Computed values

| compound | space group | system | functional | remark | result | expt. |
|---|---|---|---|---|---|---|
| ThFe2Be2 | Fmmm | - | r²SCAN | - | formation energy 0.12 eV per atom | - |
| Cs3Ag3Sb2 | R-3m | - | r2SCAN+rVV10 | - | computed Eg 1.48 eV | - |
| Cs2KAlAs2 | Ibam | gap: HSE06, wavelength: 589, thickness: 500 | r2SCAN+rVV10 with independent particles and HSE06's gap, at long wavelengths | - | independent-particle refractive index in the long-wavelength limit 2.52; Δn(ω→0) in the IPA 0.087 | - |
| PaXeF7 | P1 | - | r2SCAN+D4 | - | calculated density 5.26 g/cc | - |
| In | I4/mmm | at 4 GPa | PW91 | - | D(E) averaged from about 0.2 eV below to about 0.2 eV above EF 0.426 states/eV per atom; mean Fermi velocity ⟨vF⟩ 16.23 10⁵ m/s | - |
| Sc2Fe3Co | P63/mmc | - | GGA-PBE | - | largest local moment 1.97 μB; magnetic polarization J 0.79 T; spin polarization ratio at the Fermi energy (absolute value) 9 %; energetic preference for ferromagnetism over the lowest-lying alternative ordering 48 meV per magnetic atom | - |
| ZrCu2Zn | Fm-3m | - | GGA-PBEsol | - | cell parameter a 6.128 angstrom; calculated density 8.187 g/cc; avg. NN distance rNN 2.654 angstrom | a = 6.18 Å (diffraction) |
| CsCl-type RbBr | Pm-3m | on the lattice of CsBr | GW (G₀W₀@PBE) | - | computed Eg 6.08 eV | unstrained RbBr (rock salt, Fm-3m): band gap 7.2 eV (mostly low-temperature values) |
| Cs6PtS2 | P-3m1 | - | r2SCAN+rVV10 | - | formation energy -0.87 eV per atom | - |
| Zr3Pt4Sb4 | P-43m | - | HSE | - | computed Eg 1.58 eV | - |
| CaSSe4 | Cmcm | - | MACE-MPA-0 (machine-learned potential) | without LO-TO splitting | top zone-centre optical mode 330 cm⁻¹ | - |
| HgIBr | Cm | - | r2SCAN+rVV10 | - | average volume per atom 35.8 Å^3/atom | - |